First-principles data

r2SCAN predicts that TiZnGaAl (Pmmm, no. 47) has an elastic stiffness constant C44 of 92.1 GPa, an elastic stiffness constant C55 of 80.4 GPa and an elastic stiffness constant C66 of 83.4 GPa.
r²SCAN + spin-orbit coupling gives electrons in BiInO3 (Pcca) a Seebeck coefficient at 600 K and a carrier concentration of 1e+18 cm⁻³ of -448 μV/K, a Seebeck coefficient at 600 K and a carrier concentration of 1e+19 cm⁻³ of -255 μV/K and a Seebeck coefficient at 600 K and a carrier concentration of 1e+20 cm⁻³ of -95 μV/K.
Experimentally, GaAlO3 (alloy, R-3c) has a band gap of 6.45 eV (film, XPS energy-loss onset). HSE06 gives GaAlO3 (R-3, no. 148) a calculated minimum direct band gap of 6.22 eV, a calculated E_g (with SOC) of 6.08 eV, a D_calc of 5.32 g/cm^3 and an energy above the convex hull of competing phases of 19 meV/atom.
r²SCAN+rVV10 predicts that the rhombohedral Th3N4(01-15)/cubic LaAlO3(110) interface has a W_sep of 1.76 J m⁻², a minimum interfacial distance of 1.99 Å and an interface dipole of -0.62 eV.
r2SCAN predicts that alpha-P3N5 (C2/c, no. 15) has an electron polaron coupling constant α of 2.12, a polaronic binding energy of a conduction electron of 202 meV, a Fröhlich coupling constant α for holes of 1.91, a hole polaron stabilization energy of 185 meV, a polaron effective mass m_p* (holes) of 1.5 m₀ and an average LO phonon energy of 96 meV.
WC predicts that AuRhSe2 (P63/mmc, no. 194) (+2.25% shear strain between [0001] and [11-20]) (remark: doubtful: the gap is so narrow that the bands may be crossed or inverted) has a calculated VBM–CBM gap of 0.1 eV.
In experiments on YbCo2Si2 (I4/mmm), the ordered moment is 1.42 μB (for Yb, 0.43 K, neutron powder diffraction). r2SCAN predicts that YbCo2Si2 (I4/mmm, no. 139) has an ytterbium site moment of 0.34 Bohr magnetons.
SevenNet-l3i5 (machine-learned potential) predicts that beta-PtO2(100) (6.7 Å film) has a surface energy γ of 1.3 J m⁻².
r²SCAN+U gives AgNi(O2)2 (P-1, no. 2) an elastic stiffness constant C44 of 33.8 GPa, an elastic stiffness constant C55 of 39.1 GPa, an elastic stiffness constant C66 of 50.9 GPa, an elastic stiffness constant C14 of 0.2 GPa, an elastic stiffness constant C15 of -17.0 GPa and an elastic stiffness constant C16 of 12.1 GPa.
r²SCAN+rVV10 predicts that La4Se7S (P1, no. 1) has an average Bader charge of La of 1.85 e, an average Bader charge of Se of -0.87 e and an average Bader charge of S of -1.30 e.
r2SCAN predicts that ThFe2Ge2 (I4/mmm, no. 139) (remark: With all its spins parallel, the crystal lies 11 meV per spin above this order in r2SCAN, which is far less than in the model. So its spins don't follow the model, and none of these values can be relied on) has an AFM–PM transition temperature T_N of 201 K, a T_MF of 325 K, a magnon band width of 470 meV and a fastest spin-wave speed of 86 km s⁻¹.
HSE06 gives substitutional ruthenium on the carbon site in Si2(CN2)N2 (Aea2, no. 41) a zero-phonon line for electron capture in charge state 0 of 3.25 eV.
r²SCAN+rVV10 gives LaCuTe2 (P21/c, no. 14) a calculated minimum direct band gap of 0.28 eV and a calculated E_g (with SOC) of 0.00 eV.
r2SCAN predicts that CsCr2Te4 (P2/m) has a D_calc of 5.04 g/cm^3, an energy above the convex hull of competing phases of 20 meV/atom, a cohesive energy of 3.05 eV/atom and a Fermi-level density of states of 0.23 per eV per atom.
r2SCAN predicts that the 121Sb Mössbauer spectrum of Na3SbS4 (I-43m) has a Sb Mössbauer shift δ (w.r.t. InSb) of 2.68 mm/s and an electric quadrupole interaction parameter eQV_zz for antimony of 0.00 mm/s.
r²SCAN+D3(BJ) predicts that GaSeI (C2/m, no. 12) has a formation energy from the elements of -0.7 eV/atom.